Computed values

Task: estimate the HISS+SOC result for ordered Cs0.75Rb1.25Te [Pm].
Answer: calculated bandgap energy 2.5 eV

Q: What does DFT-HSE06 give for BaCaSnO4 [Cmc21]?
A: The formation energy per atom is -2.4 eV atom⁻¹.

Q: What does r2SCAN+rVV10 give for Ag2Te2Se3 [P-1]?
A: The ε″ (interband, 3 eV) is 6.9 and the ε″ (interband, 5 eV) is 6.0.

Experiment gives unstrained Rh (Fm-3m) a volume of 13.75 Å³/atom (diffraction).
Q: What does OFR2 give for metallic rhodium ((110) in-plane biaxial strain of +1%)?
A: The atomic volume is 14 Å³/atom.